Calculated properties

HSE gives trigonal Al2 Ga4 O9 (P-3c1, No. 165) a calculated energy band gap of 5.56 eV.
TPSSh gives AgC2N3 (Cmcm) (+1% uniaxial strain along [001]) a calculated energy band gap of 3.75 eV.
HSE predicts that Na2BeGeAs2 (P3m1) has a calculated energy band gap of 1.57 eV.
r²SCAN predicts that orthorhombic Ca1 Ge2 Y1 (Amm2, No. 38) has a calculated energy band gap of 0.00 eV.
r²SCAN+rVV10 gives monoclinic As1 Mg1 Na1 Te3 (P2_1/m, No. 11) a calculated energy band gap of 1.01 eV.
HSE predicts that rhombohedral Ag3 Bi2 K2 Rb1 (R-3m, No. 166) has a calculated energy band gap of 1.47 eV.
r²SCAN predicts that hexagonal Cu2 Zr1 (P6/mmm, No. 191) has a calculated energy band gap of 0.00 eV.
r²SCAN predicts that hexagonal C1 Sc1 Sn1 Zr1 (P6_3mc, No. 186) has a calculated energy band gap of 0.00 eV.
HSE06+D3 predicts that orthorhombic Cd1 Hg1 Po2 (Pnma, No. 62) has a calculated energy band gap of 0.16 eV.
r²SCAN+rVV10 predicts that monoclinic I4 Ra4 Rh1 (C2/m, No. 12) has a calculated energy band gap of 0.00 eV.
DD-PBE0 gives orthorhombic K1 Te1 (Pbam, No. 55) (under biaxial strain of -2.4% in the (001) plane) a calculated energy band gap of 1.70 eV.
GGA-PBEsol predicts that orthorhombic MgSiN2 ([100] axis strained by +2.4%, remaining dimensions unchanged) has a calculated energy band gap of 3.79 eV. As measured, unstrained MgSiN2 (wurtzite-type superstructure, orthorhombic, Pna21) has a band gap of 5.6 eV (powder, X-ray absorption and emission spectroscopy).